{"compound": "Pt2SSe3", "space_group": "Cm", "system": "+1.6% biaxial strain in the (100) plane, other dimensions held", "method": "LDA", "strain energy [meV per atom]": 7.816, "average in-plane stress (tensile positive) [GPa]": 4.006}
{"compound": "ferroelectric LiNbO3", "space_group": "R3c", "method": "r2SCANh", "formation energy per atom [eV per atom]": -2.8, "experiment": "formation enthalpy -1338 kJ/mol"}
{"compound": "rhombohedral MgGa2GeO6", "space_group": "R3", "method": "r2SCAN, averaged at 300 K", "average effective mass of holes [m₀]": 2.66}
{"compound": "tetragonal KCdBi", "space_group": "P4/nmm", "system": "same cell size and shape as KCdSb", "method": "mBJ", "calculated min. direct gap [eV]": 0.348}
{"compound": "tetragonal HfBr2F2", "space_group": "I4/mmm", "method": "the Bethe-Salpeter equation (on r2SCAN's bands)", "S1 exciton binding energy (BSE) [eV]": 1.255, "energy separation from S1 to the first bright excitonic state [meV]": 504, "first bright exciton's total oscillator strength [per nm³]": 0.54, "ΔEST [meV]": 260.5}
{"compound": "rhombohedral Hf2Al4C5", "space_group": "R-3m", "method": "PBE", "volumetric mass density [g/cc]": 6.63, "energy relative to competing phases [meV per atom]": 23, "cohesive energy per atom [eV per atom]": 6.37, "total DOS at the Fermi energy [per eV per atom]": 0.182}
{"compound": "cubic CsRbSnBr6 (110)", "space_group": "F-43m", "system": "3.9 Å thick film", "method": "PBE+D3(BJ)", "surface ionization energy [eV]": 6.2}
{"compound": "orthorhombic beryllium carbonate (BeCO3)", "space_group": "Ama2", "method": "PBE", "V/N [Å³/atom]": 11}
{"compound": "trigonal InAlPSb", "space_group": "P3m1", "method": "PBEsol", "volumetric mass density [g/cc]": 4.493, "⟨dNN⟩ [Å]": 2.492, "length of lattice vector a [Å]": 4.248, "cell length c [Å]": 6.967, "average P-site bond length (4 nearest neighbors) [Å]": 2.532}
{"compound": "Ir5Zn2B2As", "space_group": "P4/mbm", "method": "a learned potential, quasi-harmonic to first order, on a structure that the potential relaxed and DFT didn't", "thermal expansion coefficient along the c axis at 300 K from a machine-learned potential [ppm/K]": 14.3}
{"compound": "alpha-aluminium trifluoride", "system": "10 GPa", "method": "PBEsol", "calculated band gap Eg [eV]": 8.4, "experiment": "AlF3 (R-3c) at ambient pressure: band gap 11.0 eV (approximate value)"}
{"compound": "cubic NaLi2As", "space_group": "Fm-3m", "method": "r2SCAN", "magnetic moment per atom [μB/atom]": 0.0}
{"compound": "LaY3As4", "space_group": "Pm-3m", "method": "PBEsol", "bulk modulus B0 [GPa]": 79}
{"compound": "LiPtGaAl", "space_group": "F-43m", "method": "PBEsol", "volumetric mass density [g/cc]": 8.97, "total DOS at the Fermi energy [per eV per atom]": 0.24}
{"compound": "Mn2PtAl", "space_group": "I4/mmm", "method": "r2SCAN", "maximum atomic magnetic moment μ_max [μB]": 3.80, "magnetic polarization J [T]": 0.00, "magnitude of the spin polarisation P at the Fermi energy [%]": 0.0, "energy by which FM order is favored over the best competing order [meV per magnetic atom]": -62}
{"compound": "tetragonal In3Sn", "space_group": "I4/mmm", "method": "PBE+D3(BJ)", "V/N [Å³/atom]": 27}
{"compound": "LaFe2AsN", "space_group": "Cmcm", "method": "r2SCAN", "magnetic moment per atom [μB/atom]": 0.0}
{"compound": "cubic zirconium(III) nitride", "system": "-3% isotropic strain within the (001) plane", "method": "PBE", "average DOS within approximately ±0.2 eV of the Fermi level [states/eV per atom]": 0.322, "mean carrier speed at the Fermi energy [10⁵ m/s]": 10.22, "intraband plasma frequency ωp (isotropic average) [eV]": 9.053, "basal-plane Drude plasma energy ħω_p [eV]": 9.216, "Drude ħω_p (c-axis component) [eV]": 8.720, "ρ0λ averaged over transport directions [10⁻¹⁶ Ω m²]": 6.463, "experiment": "ZrN (Fm-3m): plasma energy 8.08 eV (film, Drude-Lorentz fit to a published dielectric function), plasma energy 8.07 eV (film, 295 K, Drude-Lorentz fit to published optical spectra), plasma energy 7.35 eV (film, 295 K, Drude-Lorentz fit to published optical spectra)"}
{"compound": "orthorhombic K4MgZnO4", "space_group": "Pbam", "system": "start: r²SCAN", "method": "G₀W₀@r2SCAN", "smallest direct quasiparticle gap from G0W0 on top of r2SCAN [eV]": 4.89, "G₀W₀/r²SCAN gap difference Eg(direct) − Eg(fundamental) [eV]": 0.03}
{"compound": "Si: the Si(001) surface with 3 N and 2 H added, structure b355f9", "method": "PBEsol", "energy change from the start [eV]": 0.11}
{"compound": "zinc-blende beryllium monosulfide", "system": "3 GPa", "method": "WC", "harmonic mean of the directional hole effective masses [m₀]": 0.448}
{"compound": "orthorhombic Ba2LaVO6", "space_group": "Cmc2_1", "method": "PBE", "volumetric mass density [g/cc]": 4.93, "energy relative to competing phases [meV per atom]": 10, "cohesive energy per atom [eV per atom]": 6.19}
{"compound": "hexagonal Tl2TaNbSe4", "space_group": "P-6m2", "method": "r2SCAN", "magnetic moment per atom [μB/atom]": 0.0}
{"compound": "NdOs2B2", "space_group": "Fddd", "method": "PBEsol", "f-electron excitation energy to the unoccupied bands in the Hubbard-I approximation [eV]": 4.6}
{"compound": "Tl4CdTe3", "space_group": "Iba2", "method": "r2SCAN+rVV10", "formation energy per atom [eV per atom]": -0.4}
{"compound": "orthorhombic Cs2PdCl2F2", "space_group": "Cmmm", "method": "r2SCAN+rVV10", "magnetic moment per atom [μB/atom]": 0.0}
{"compound": "Li2ThAs2", "space_group": "P-3m1", "method": "r2SCAN", "ε∞ (r2SCAN)": 10.23}
{"compound": "tetragonal LiBiSe2", "space_group": "I4_1/amd", "method": "derived from perturbation theory for the dielectric response (r2SCAN)", "greatest of the three principal refractive indices": 5.22, "⟨Z*⟩(Bi) [e]": 8.11}
{"compound": "MgCdICl3", "system": "sheet", "method": "PBEsol", "⟨dNN⟩ [Å]": 2.589, "geometric thickness (center to center of the outermost atoms) [Å]": 3.735, "length of lattice vector a [Å]": 7.547, "b lattice parameter [Å]": 13.38, "mean Cl–neighbor distance (3 nearest neighbors) [Å]": 2.590, "mean I–neighbor distance (3 nearest neighbors) [Å]": 2.890}
{"compound": "hexagonal RaMnO3", "space_group": "P6_3/mmc", "method": "r2SCAN+U", "volumetric mass density [g/cc]": 7.54, "energy relative to competing phases [meV per atom]": -44}
{"compound": "trigonal Ag5AlO2", "space_group": "P-3m1", "method": "PBEsol with the coupling to phonons", "electronic specific heat coefficient γ [mJ/(mol K²)]": 3.41}
{"compound": "orthorhombic ScY2AlN4", "space_group": "Cmmm", "method": "PET-OMAD-S (machine-learned potential)", "lowest optical-branch frequency at the BZ center (negative for an imaginary mode) [cm⁻¹]": -211.5}